Experimental results

[measured] RbUS2O8 (P63/mmc, Z = 2, 296 K, diffraction): volume of the unit cell = 350.2 Å³
[measured] Ca3WO6 (P21/c, 20 atoms per cell, diffraction): volume of the unit cell = 258.3 Å³
[measured] BiMgNi (MgAgAs type, F-43m, Z = 4): volume of the unit cell = 234 Å³
[measured] La2NiSb (Pnma, 16 atoms per cell, powder and single-crystal X-ray diffraction): volume of the unit cell = 446.3 Å³